Simulation summary

Ni<sub>2</sub>In<sub>3</sub> with 2 of 8 Ni atoms replaced by Pd was studied in r2SCAN, where its ΔV/V on formation from the elements equals -10.78 %, its heat of formation (ΔH<sub>form</sub>) equals -0.2994 eV/atom and its ΔE vs. competing phases equals 0.0080 eV/atom.
Within r2SCAN, orthorhombic InRhHf in Cmcm is found to have a ΔE<sub>hull</sub> of 83 meV per atom, a cohesive energy per atom of 5.37 eV/atom, an electronic density of states at the Fermi level N(E<sub>F</sub>) of 0.30 per eV per atom, a bare electronic specific heat coefficient γ of 2.10 mJ/(mol K²), a D<sub>calc</sub> of 11.83 g/cm3 and a formation energy with SOC of -0.639 eV/atom.
hexagonal ZnRhY in P-62m was studied in r2SCAN, where its ΔE<sub>hull</sub> equals 16 meV per atom, its cohesive energy per atom equals 4.41 eV/atom, its electronic density of states at the Fermi level N(E<sub>F</sub>) equals 0.46 per eV per atom, its bare electronic specific heat coefficient γ equals 3.24 mJ/(mol K²) and its D<sub>calc</sub> equals 7.60 g/cm3.
Within r2SCAN, tetragonal SnPt<sub>6</sub>Rh<sub>2</sub> in P4<sub>2</sub>/mnm is found to have a ΔE<sub>hull</sub> of 25 meV per atom, a cohesive energy per atom of 5.52 eV/atom, an electronic density of states at the Fermi level N(E<sub>F</sub>) of 0.96 per eV per atom, a bare electronic specific heat coefficient γ of 20.43 mJ/(mol K²), a D<sub>calc</sub> of 17.99 g/cm3 and a formation energy with SOC of -0.150 eV/atom.
Experiment gives MgSiO3 (I) a standard entropy of 67.77 J/(mol K) (298.15 K). magnesium metasilicate post-perovskite (MgSiO3) in Cmcm was studied in r2SCAN, where its lattice vibrational entropy at 50 K equals 1.0 J/(mol K), its lattice vibrational entropy at 100 K equals 7.0 J/(mol K), its lattice vibrational entropy at 200 K equals 30.0 J/(mol K), its lattice vibrational entropy at 298 K equals 56.5 J/(mol K), its lattice vibrational entropy at 600 K equals 124.5 J/(mol K) and its lattice vibrational entropy at 1000 K equals 183.0 J/(mol K).
orthorhombic BeGePAs in I2<sub>1</sub>2<sub>1</sub>2<sub>1</sub> was studied in PET-OMAD-S (machine-learned potential), where its lowest q = 0 optical phonon frequency ν<sub>opt</sub> (minus sign if imaginary) equals 110.8 cm^-1, its average linear CTE at 300 K equals 5.589 10⁻⁶/K, its Grüneisen parameter at 300 K equals 0.702, its C<sub>P</sub>(T = 300 K) equals 82.64 J/(mol K) and its S_298.15 equals 94.80 J/(mol K).
Within r2SCAN, orthorhombic AlInCa<sub>3</sub> in Cmcm is found to have a ΔE<sub>hull</sub> of 89 meV per atom, a cohesive energy per atom of 2.77 eV/atom, an electronic density of states at the Fermi level N(E<sub>F</sub>) of 0.46 per eV per atom, a bare electronic specific heat coefficient γ of 5.40 mJ/(mol K²) and a D<sub>calc</sub> of 2.89 g/cm3.
hexagonal Sn<sub>6</sub>Mn<sub>6</sub>Hf in P6/mmm was studied in r2SCAN, where its ΔE<sub>hull</sub> equals 13 meV per atom, its cohesive energy per atom equals 3.58 eV/atom, its electronic density of states at the Fermi level N(E<sub>F</sub>) equals 0.77 per eV per atom, its bare electronic specific heat coefficient γ equals 23.5 mJ/(mol K²), its D<sub>calc</sub> equals 8.34 g/cm3 and its formation energy with SOC equals -0.093 eV/atom.
Within r2SCAN, La2Zn4InAl3 in P-4m2 is found to have a ΔE<sub>hull</sub> of 29 meV per atom, a cohesive energy per atom of 3.17 eV/atom, an electronic density of states at the Fermi level N(E<sub>F</sub>) of 0.29 per eV per atom, a bare electronic specific heat coefficient γ of 6.9 mJ/(mol K²) and a D<sub>calc</sub> of 5.93 g/cm3.
tetragonal BiIn<sub>2</sub>Sb in P-4m2 was studied in PET-OMAD-S (machine-learned potential), where its average linear CTE at 300 K equals 6.147 10⁻⁶/K, its Grüneisen parameter at 300 K equals 0.609, its C<sub>P</sub>(T = 300 K) equals 97.56 J/(mol K) and its S_298.15 equals 188.52 J/(mol K).
orthorhombic MnYLa<sub>2</sub>S<sub>5</sub> in Cmc2<sub>1</sub> was studied in r2SCAN, where its ΔE<sub>hull</sub> equals 47 meV per atom, its cohesive energy per atom equals 5.49 eV/atom, its electronic density of states at the Fermi level N(E<sub>F</sub>) equals 0.28 per eV per atom, its bare electronic specific heat coefficient γ equals 5.85 mJ/(mol K²) and its D<sub>calc</sub> equals 4.74 g/cm3.
Within PBEsol+DMFT, cubic PtRu in Pm-3m is found to have a Sommerfeld coefficient γ of 8.602 mJ/(mol K²).
monoclinic InNiBi<sub>2</sub>O<sub>6</sub> in Pc was studied in r2SCAN+U, where its lattice vibrational entropy at 50 K equals 23 J/(mol K), its lattice vibrational entropy at 100 K equals 72 J/(mol K), its lattice vibrational entropy at 200 K equals 169 J/(mol K), its lattice vibrational entropy at 298 K equals 247 J/(mol K), its lattice vibrational entropy at 600 K equals 406 J/(mol K) and its lattice vibrational entropy at 1000 K equals 530 J/(mol K).
orthorhombic AuMoTi<sub>3</sub> in Cmcm was studied in r2SCAN, where its ΔE<sub>hull</sub> equals 76 meV per atom, its cohesive energy per atom equals 4.88 eV/atom, its electronic density of states at the Fermi level N(E<sub>F</sub>) equals 0.67 per eV per atom, its bare electronic specific heat coefficient γ equals 7.95 mJ/(mol K²), its D<sub>calc</sub> equals 9.01 g/cm3 and its formation energy with SOC equals -0.284 eV/atom.
tetragonal Ti<sub>4</sub>Fe<sub>2</sub>GdKO<sub>12</sub> in P4<sub>2</sub>mc was studied in a learned potential, harmonic, at constant volume, without any electrons' part, on a structure that the potential relaxed and DFT didn't, where its constant-volume heat capacity C<sub>V</sub> at 298 K (MLIP, harmonic approximation) equals 386 J/(mol K).
Measurements on Mo2B (I4/mcm) find a Sommerfeld coefficient of 8.52 mJ/(mol K²). trigonal dimolybdenum boride (Mo<sub>2</sub>B) in P-31m was studied in PBEsol+DMFT, where its Sommerfeld coefficient γ equals 3.759 mJ/(mol K²).
Within r2SCAN, Ca2P2O7·2H2O in P-1 is found to have a lattice vibrational entropy at 50 K of 14 J/(mol K), a lattice vibrational entropy at 100 K of 60 J/(mol K), a lattice vibrational entropy at 200 K of 162 J/(mol K), a lattice vibrational entropy at 298 K of 248 J/(mol K), a lattice vibrational entropy at 600 K of 452 J/(mol K) and a lattice vibrational entropy at 1000 K of 632 J/(mol K).
Within r2SCAN, Y3CuSnS7 in P63 is found to have a molar heat capacity at constant volume at 50 K of 77 J/(mol K), a molar heat capacity at constant volume at 100 K of 166 J/(mol K), a molar heat capacity at constant volume at 200 K of 247 J/(mol K), a molar heat capacity at constant volume at 298 K of 274 J/(mol K), a molar heat capacity at constant volume at 600 K of 293 J/(mol K) and a molar heat capacity at constant volume at 1000 K of 296 J/(mol K).
Within r2SCAN, NdGeSi in Imma is found to have a ΔE<sub>hull</sub> of 56 meV per atom, an electronic density of states at the Fermi level N(E<sub>F</sub>) of 0.35 per eV per atom, a bare electronic specific heat coefficient γ of 2.49 mJ/(mol K²) and a D<sub>calc</sub> of 6.21 g/cm3.
When Y2O3 (Ia-3) is measured, the volume is 14.91 Å³/atom (diffraction), the density is 5.03 g/cm³ (cubic, X-ray density), the bulk modulus is 147 GPa (C-type cubic bixbyite, powder, high-pressure XRD) and the heat capacity is 102.6 J/(mol K) (298.15 K). Within r2SCAN, bixbyite yttrium oxide (Y2O3) is found to have an equilibrium volume at 300 K of 15.07 Å³/atom, a density ρ at T = 300 K of 4.98 g/cm3, a static-lattice bulk modulus of 149 GPa, a bulk modulus K at T = 0 K of 146 GPa, a bulk modulus K at T = 300 K of 144 GPa and a heat capacity C<sub>p</sub> at 300 K of 102.0 J/(mol K).
Within r2SCAN, rhombohedral ZnPd<sub>8</sub>Ca<sub>3</sub> in R3m is found to have a ΔE<sub>hull</sub> of 82 meV per atom, a cohesive energy per atom of 3.95 eV/atom, an electronic density of states at the Fermi level N(E<sub>F</sub>) of 0.61 per eV per atom, a bare electronic specific heat coefficient γ of 17.3 mJ/(mol K²) and a D<sub>calc</sub> of 7.90 g/cm3.
orthorhombic Ga<sub>8</sub>Ag<sub>3</sub>Er<sub>3</sub> in Immm was studied in r2SCAN, where its lattice vibrational entropy at 50 K equals 78 J/(mol K), its lattice vibrational entropy at 100 K equals 221 J/(mol K), its lattice vibrational entropy at 200 K equals 427 J/(mol K), its lattice vibrational entropy at 298 K equals 559 J/(mol K), its lattice vibrational entropy at 600 K equals 798 J/(mol K) and its lattice vibrational entropy at 1000 K equals 976 J/(mol K).
trigonal Zn<sub>8</sub>CaLi<sub>3</sub> in P3m1 was studied in r2SCAN, where its ΔE<sub>hull</sub> equals 32 meV per atom, its cohesive energy per atom equals 1.76 eV/atom, its electronic density of states at the Fermi level N(E<sub>F</sub>) equals 0.33 per eV per atom, its bare electronic specific heat coefficient γ equals 9.2 mJ/(mol K²) and its D<sub>calc</sub> equals 4.91 g/cm3.
tetragonal Co<sub>2</sub>MgB<sub>2</sub> in I4/mmm was studied in PBEsol+DMFT, where its Sommerfeld coefficient γ equals 3.135 mJ/(mol K²).